| formula | space group | system | theory | remark | electron effective mass [electron masses] | measured |
|---|---|---|---|---|---|---|
| rhombohedral Zn2AlInP2S2 | R3m | periodic 1/1 multilayer | LDA | - | 0.14 | - |
| orthorhombic SnGeS2 | Pmc21 | - | r2SCAN+rVV10 | - | 0.40 | - |
| tetragonal HfZrSi2O8 | I-4m2 | - | PBEsol | doubtful | 1.88 | - |
| K3P | Fm-3m | - | PBEsol | - | 0.16 | - |
| monoclinic rubidium fluorosulfite | P21/m | - | PBEsol+D3 | doubtful | 1.83 | - |
| trigonal CaAlSiH | P3m1 | under biaxial strain of -2% in the (0001) plane | revPBE+D3(BJ) | - | 0.35 | - |
| tetragonal Al3PAs2 | I-4m2 | - | r2SCAN+D3(BJ) | doubtful | 0.32 | - |
| Al2PSb | P3m1 | at 2 GPa | PBEsol | doubtful: the gap is so narrow that the bands may be inverted | 0.17 | - |
| cubic Ca3NSb | Pm-3m | under biaxial strain of -3% in the (111) plane | revPBE+D3(BJ) | doubtful: the gap is so narrow that the bands may be inverted | 0.12 | - |
| cubic cuprous oxide | Pn-3m | under biaxial strain of -1% in the (001) plane | PBEsol | - | 0.94 | unstrained Cu2O (cuprite, Pn-3m): electron mass = 1 m_e (single crystal, 1.2 K, magneto-absorption up to 32 T with exciton level fit) |
| rhombohedral KYSe2 | R-3m | - | r2SCAN | - | 0.55 | - |
| trigonal YSnSbO6 | P321 | - | r2SCAN | - | 0.39 | - |
| tetragonal strontium stannate | - | - | r2SCAN | - | 0.31 | - |
| GaB2N2P | P3m1 | - | PBE | - | 0.42 | - |
| 3C-silicon carbide | F-43m | - | revPBE+D3(BJ) | - | 0.29 | electron mass = 0.31 m_e (zincblende) |
| rock salt strontium sulfide | Fm-3m | under biaxial strain of -1.5% in the (001) plane | PBE | doubtful | 0.40 | - |
| delafossite ScCuO2 | R-3m | - | r2SCAN | - | 0.70 | - |
| antifluorite Rb2Se | Fm-3m | at 0.5 GPa | PBEsol | - | 0.31 | - |
| ferroelectric sodium nitrite | - | under biaxial strain of +1% in the (010) plane | r2SCAN | - | 2.66 | - |
| hexagonal KAs4O6Br | P6/mmm | - | PBEsol | - | 0.38 | - |
| trigonal CaZn2As2 | P-3m1 | - | r2SCAN | - | 0.19 | - |
| aluminum arsenide | - | - | WC | - | 0.30 | electron mass = 0.35 m_e (zincblende, 300 K) |
| zinc telluride | - | - | PBEsol | - | 0.09 | electron mass = 0.13 m_e |
| rhombohedral Tl3SeI | R-3 | - | r2SCAN+rVV10 | - | 0.41 | - |